Simulation summary

compound & space group & case & method & volume [Å³/atom] & experiment \\
\hline
CaLaIrCu & Amm2 & - & MACE-MPA-0 (machine-learned potential) & 24 & - \\
LaAu4Sn & P6/mmm & - & r²SCAN+SOC & 22 & - \\
ZrGe & Fm$\bar{3}$m & - & r²SCAN & 20 & - \\
Mg$_{14}$CdBi & P$\bar{6}$m2 & - & r²SCAN & 23 & - \\
Mo$_{3}$Cr$_{2}$MnB$_{4}$ & Amm2 & - & r²SCAN & 10 & - \\
KBa2O6At & R-3 & - & GGA-PBEsol & 17 & - \\
MgAl$_{2}$SiN$_{4}$ & Pmn2$_{1}$ & - & r²SCAN & 10 & - \\
(H$_{3}$O)AsF$_{6}$ & P$\bar{1}$ & - & r²SCAN+rVV10 & 10 & - \\
Rh$_{3}$Co$_{5}$ & Pmm2 & - & MACE-MPA-0 (machine-learned potential) & 12 & - \\
Mg$_{3}$ZnO$_{4}$ & Pm$\bar{3}$m & uniaxially strained by -1.5% along [111] & MACE-MPA-0 (machine-learned potential) & 10 & - \\
MgPb$_{4}$S$_{5}$ & R$\bar{3}$m & - & GGA-PBEsol & 24 & - \\
Rb2HfCl2I4 & C2/m & -0.5% uniaxial strain along [100] & vdW-DF-cx & 37 & - \\
Cs$_{2}$ZnF$_{5}$ & P4/mmm & - & r²SCAN & 21 & - \\
Mg$_{2}$AsN$_{3}$ & Cmc2$_{1}$ & - & HSE & 12 & - \\
RuAs & Pnma & - & r²SCAN & 15 & - \\
AgHg$_{2}$BSe$_{4}$ & I$\bar{4}$ & (001) plane strained biaxially by +0.8% & HSE & 24 & - \\
In$_{2}$AlGaN$_{3}$Sb & Pm & - & SOGGA11 & 17 & - \\
Zr$_{2}$ZnN & R$\bar{3}$m & - & r²SCAN & 16 & - \\
Ga2AsN & P-4m2 & - & MS-B86bl & 17 & - \\
hexagonal WC & - & (11$\bar{2}$0) plane strained biaxially by +1.5% & MS-PBEl & 11 & unstrained WC (P-6m2): volume 10.38 Å³/atom (300 K, diffraction) \\
TaNi$_{2}$Zn & P4/mmm & - & r²SCAN & 13 & - \\
Pb$_{5}$ZrTi$_{4}$O$_{15}$ & Cmm2 & - & HSE & 14 & - \\
HfSnO$_{4}$ & I4$_{1}$/amd & - & r²SCAN & 13 & - \\
SrPu$_{2}$H$_{8}$ & C2/m & - & r²SCAN & 11 & - \\